First-principles data

- Ca2Pt2Zn3 (space group C2/m): r2SCAN calculated E_g^SOC 0.00 eV
- MoZn2Ga (space group P4/mmm): BLYP density of states within about 0.2 eV of the Fermi energy 0.773 states/eV per atom, Fermi-surface average of v_F 2.825 10⁵ m/s
- NiCr2Te4 (space group Fd-3m): r²SCAN+SOC orbital moment μ_L of Ni for spins parallel to the a axis 0.087 μB, orbital moment μ_L of Cr for spins parallel to the a axis 0.011 μB
- VSe2 (space group Cmce), freestanding sheet, N = 4 layers: r²SCAN+D3(BJ) cleaving energy 0.45 J/m²
- ZrTiTa2Si2 (space group P4mm): PET-MAD-S 1.6 (machine-learned potential) (remark: doubtful: the cell is unstable against strain in DFT) elastic stiffness coefficient c11 162.3 GPa, elastic stiffness coefficient c12 190.1 GPa, elastic stiffness coefficient c13 70.69 GPa, elastic stiffness coefficient c33 328.8 GPa, elastic stiffness coefficient c44 70.35 GPa
- Ba5Re3O15Cl (space group P6_3cm), missing oxygen atom (V_O), 12d: 0.13, 0.39, 0.94: HSE06 (remark: further charges may be stable) (+/2+) level relative to the valence band maximum 2.19 eV, (+/2+) level's depth below the conduction band minimum 1.91 eV, (0/+) level relative to the valence band maximum 3.03 eV, donor ionization energy (0/+) 1.07 eV
- ZnAl5 (space group P4/mmm): r2SCAN σ_abs/V for a small spherical nanoparticle in water at λ = 400–700 nm 3.2 μm²/μm³, σ_abs/V for a small spherical nanoparticle in water at λ = 700–1350 nm 1.0 μm²/μm³
- Hf3NiPd2Al3 (space group P-62m): r2SCAN calculated E_g^SOC 0.00 eV
- Cs5Nb2S4Cl9 (space group Immm): r²SCAN+rVV10 √⟨u_a²⟩ of Cs at 298 K 0.173 angstrom, root mean square displacement (RMSD) of Cs along the crystallographic b axis at 298 K 0.149 angstrom, r.m.s. amplitude of thermal vibration of Cs along the c-axis at T = 298 K 0.152 angstrom, √⟨u_a²⟩ of Nb at 298 K 0.112 angstrom, root mean square displacement (RMSD) of Nb along the crystallographic b axis at 298 K 0.132 angstrom, r.m.s. amplitude of thermal vibration of Nb along the c-axis at T = 298 K 0.108 angstrom
- Rh2UO6 (space group P42/mnm), holes: HSE06+SOC S (900 K, doping 1e+18 cm⁻³) 811 uV/K, S (900 K, doping 1e+19 cm⁻³) 613 uV/K, S (900 K, doping 1e+20 cm⁻³) 414 uV/K, S (900 K, doping 1e+21 cm⁻³) 217 uV/K
- NaUTiO5 (space group C2/c): r²SCAN+U nearest-neighbour Ti–O distance 1.81 angstrom, nearest-neighbour U–O distance 2.11 angstrom, nearest-neighbour Na–O distance 2.30 angstrom
- rock-salt SrSe (space group Fm-3m): r2SCAN static dielectric constant κ 10.5; vs measured: static permittivity = 8.5
- ZB GaAs, tin atom occupying a gallium lattice site (Sn_Ga): r²SCAN with HSE06 band edges (remark: further charges may be stable) donor ionization energy (0/+) 0.01 eV; vs measured: GaAs (zincblende, F-43m): defect level below the conduction band = 0.006 eV (for Sn, donor)
- Na2UBr6 (space group P-3m1): r²SCAN+U magnetic moment 0.22 μB/atom
- HgOsBr6 (space group C2/c): r²SCAN+rVV10 V/N 30.4 Å^3/atom
- Mo4Si glass: r2SCAN (remark: a learned potential made the glass) harmonic heat capacity at 500 K 0.293 J g⁻¹ K⁻¹, harmonic heat capacity at 600 K 0.296 J g⁻¹ K⁻¹